First-principles data

compound	symmetry	system	measured	theory	volume [Å³/atom]
TiMo2	P-3m1	-	-	DFT (LDA)	15.0
Nb2LaRb2O7Cl	P4/mmm	-	volume = 17.33 Å³/atom (diffraction)	r2SCAN+rVV10	17.2
AgRb3Br4	Pm-3m	-	-	DFT-PBEsol	35.3
HBTeO4	P1	-	-	r2SCAN+rVV10	10.6
VSCl3	P2/c	-	-	r2SCAN+U+rVV10	22.9
hcp hafnium metal	P63/mmc	-	volume = 22.35 Å³/atom (diffraction)	DFT-PBE	22.4
Zr2CN	P4/mmm	-	-	PET-OMAD-S (machine-learned potential)	12.2
VRbBr3	P63/mmc	-	volume = 29.85 Å³/atom (diffraction)	r2SCAN+rVV10	29.2
Ti4CN2	I4/mmm	-	-	PET-MAD-S 1.6 (machine-learned potential)	11.0
Nb2HfCN2	P3m1	(11-20) in-plane biaxial strain of -1%	-	DFT-PBEsol	10.8
tripotassium phosphide (K3P)	P63/mmc	-	-	DFT-PBE	36.1
alpha-tungsten monoboride	I41/amd	-	volume = 10.27 Å³/atom (diffraction)	DFT-PBEsol	10.3
ScRh4Be6	P-6m2	-	-	DFT-r2SCAN	11.8
RbN3	P4/mmm	-	-	DFT-PBEsol	19.2
MoW2N3	P-6m2	-	-	DFT-PBEsol	10.0
cubic thallium manganese trichloride	-	-	-	r2SCAN+rVV10	24.5
Ti2Sr2BaN5	I4/mmm	-	-	DFT-r2SCAN	16.2
Na2Nb2P6O21	P63/m	-	-	DFT-r2SCAN	14.6
SnSr2Se3	Imm2	-	-	r2SCAN+rVV10	29.7
BiCsSe2	R-3m	-	-	DFT-PBEsol	33.1
Mn2NaRbN2	P4/nmm	-	-	DFT-r2SCAN	20.0
lithium cesium chromate (CsLiCrO4)	F-43m	-	-	DFT-r2SCAN	19.1
bcc molybdenum	-	-	volume = 15.57 Å³/atom (diffraction)	DFT-PBE	15.8
calcium iodate (Ca(IO3)2)	P21	-	Ca(IO3)2 (P21/c): volume = 15.66 Å³/atom (diffraction)	DFT-r2SCAN	16.8
AlKS2	Pna21	-	-	HSEsol	24.9
GaRh3La2	R-3m	-	-	DFT-r2SCAN	19.1
Ba3CaSb2	Immm	-	-	r2SCAN+rVV10	40.3
WO2F2·H2O	Pmn21	-	-	r2SCAN+rVV10	12.4
francium hydride (FrH)	Fm-3m	-	-	r2SCAN+rVV10	32.9
Sb2O2BrCl	P-1	-	-	DFT-r2SCAN	24.2
rock-salt TiN	Fm-3m	-	volume = 9.49 Å³/atom (diffraction)	DFT-r2SCAN	9.5
wurtzite MgSe	P63mc	-	-	SCAN	26.0